chalcopyrite AgGaS2: theory against experiment

Entropy at 300 K. Calculations give 136.1 J/(K mol AgGaS2) with DFT-PBEsol, 137.2 J/(K mol AgGaS2) with PET-OMAD-S (machine-learned potential) and 137.4 J/(K mol AgGaS2) with DFT-r2SCAN. Experiment gives 145.1 J/(mol K) (standard entropy, 298 K, EMF).

Poisson's ratio. Calculations give 0.343 with DFT-PBE, 0.342 with vdW-DF2, 0.344 with DFT-HSE06, 0.381 with OFR2, 0.348 with AM05, 0.356 with PET-MAD-S 1.6 (machine-learned potential), 0.369 with rev-vdW-DF2, 0.363 with DFT-PBEsol, 0.367 with DFT (LDA), 0.347 with PBE0, 0.378 with r²SCAN+D3, 0.367 with DFT-r2SCAN, 0.349 with PET-OMat-S (machine-learned potential) and 0.328 with revPBE. Measurements give 0.37.

C33. Calculations give 77.7 GPa with PBE+D3, 85.49 GPa with DFT-PBEsol, 79.4 GPa with PBE0, 77.1 GPa with MS2, 80.1 GPa with SCAN, 80.43 GPa with PET-OMAD-S (machine-learned potential), 79.4 GPa with DFT-r2SCAN, 65.3 GPa with BEEF-vdW, 58.9 GPa with vdW-DF2, 75.1 GPa with LAK, 81.8 GPa with r²SCAN0, 93.31 GPa with DFT (LDA), 73.8 GPa with DFT-PBE and 78.3 GPa with DFT-HSE06. Measurements give 75.8 GPa (chalcopyrite, Brillouin scattering) and 75.1 GPa (chalcopyrite).

C11. Calculations give 86 GPa with optB86b-vdW, 88.6 GPa with vdW-DF-cx, 95.4 GPa with OFR2, 88.95 GPa with PET-OMAD-S (machine-learned potential), 85 GPa with rev-vdW-DF2, 90.33 GPa with DFT-r2SCAN, 72.75 GPa with MACE-MPA-0 (machine-learned potential), 94.11 GPa with DFT-PBEsol, 101.6 GPa with DFT (LDA), 82 GPa with rVV10, 87.46 GPa with SevenNet-l3i5+D3(BJ) (machine-learned potential), 88.7 GPa with PBE0, 87.2 GPa with DFT-HSE06 and 81.2 GPa with DFT-PBE. Experiment gives 87.9 GPa (chalcopyrite, Brillouin scattering) and 86.5 GPa (chalcopyrite).

Highest zone-center phonon (calculated without LO-TO splitting). Calculations give 351.5 cm⁻¹ with PBEsol+SOC, 351 cm⁻¹ with PBEsol, harmonic, on the crystal relaxed again in that, 345 cm⁻¹ with PET-MAD, harmonic, on a structure that the potential relaxed and DFT didn't, 351.5 cm⁻¹ with DFT-PBEsol, 343 cm⁻¹ with rev-vdW-DF2, 359 cm⁻¹ with DFT-r2SCAN, 383 cm⁻¹ with HSE06+D3, 334 cm⁻¹ with DFT-PBE, 363.5 cm⁻¹ with DFT (LDA), 342 cm⁻¹ with B3LYP, 349 cm⁻¹ with revTPSS, 330 cm⁻¹ with BEEF-vdW, 377 cm⁻¹ with r²SCAN0 and 361.2 cm⁻¹ with DFT-HSE06. In the lab it is 368 cm⁻¹ (a transverse E mode) and 368.3 cm⁻¹ (E(TO) mode).

C13. Calculations give 64.4 GPa with HSE06+D3, 59.7 GPa with DFT-r2SCAN, 57.4 GPa with vdW-DF3-opt2, 68.48 GPa with DFT (LDA), 63.2 GPa with r²SCAN+rVV10, 51.4 GPa with DFT-PBE, 42.8 GPa with RPBE, 56.6 GPa with PBE0, 45 GPa with revPBE, 60.1 GPa with r²SCANh, 55.3 GPa with DFT-HSE06, 62.62 GPa with DFT-PBEsol, 47.6 GPa with B3LYP and 60.3 GPa with vdW-DF-cx. Measurements give 59.2 GPa (chalcopyrite, Brillouin scattering) and 59.6 GPa (average of published measurements).

Density. Calculations give 4.62 g/cm³ with PBE0, 4.81 g/cm³ with HSE06+D3, 4.73 g/cm³ with r²SCAN+rVV10, 4.67 g/cm³ with r²SCANh, 4.79 g/cm³ with DFT-PBEsol, 4.893 g/cm³ with DFT (LDA), 4.66 g/cm³ with vdW-DF3-opt2, 4.79 g/cm³ with HSEsol, 4.66 g/cm³ with DFT-r2SCAN, 4.61 g/cm³ with DFT-HSE06 and 4.53 g/cm³ with DFT-PBE. In the lab it is 4.72 g/cm³ (chalcopyrite, X-ray) and 4.58 g/cm³.

Heat capacity at 300 K. Calculations give 91.4 J/(K mol AgGaS2) with PET-OMAD-S (machine-learned potential), 91.6 J/(K mol AgGaS2) with DFT-r2SCAN and 91.16 J/(K mol AgGaS2) with DFT-PBEsol. Experiment gives 97.6 J/(mol K) (heat capacity, 292 K).

Young's modulus. Calculations give 56.9 GPa with DFT-PBE, 63.1 GPa with DFT (LDA), 55.3 GPa with revPBE, 51.5 GPa with PBE+D3, 52.2 GPa with r²SCAN+D3, 59.69 GPa with DFT-PBEsol, 50.88 GPa with MACE-MPA-0 (machine-learned potential), 47 GPa with vdW-DF2, 51.8 GPa with OFR2, 56.4 GPa with BLYP, 60.7 GPa with DFT-HSE06, 55 GPa with DFT-r2SCAN, 60.8 GPa with PBE0 and 54.5 GPa with RPBE. In the lab it is 52 GPa.

Shear modulus. Calculations give 18.7 GPa with BEEF-vdW, 20 GPa with DFT-r2SCAN, 22.6 GPa with PBE0, 17.2 GPa with MS2, 20.1 GPa with SCAN, 14.12 GPa with SevenNet-l3i5+D3(BJ) (machine-learned potential), 23.07 GPa with DFT (LDA), 22.6 GPa with DFT-HSE06, 20 GPa with HSE06+D3, 21.2 GPa with DFT-PBE, 20.6 GPa with RPBE, 20.7 GPa with r²SCANh, 20.23 GPa with PET-OMAD-S (machine-learned potential) and 21.9 GPa with DFT-PBEsol. In the lab it is 19 GPa.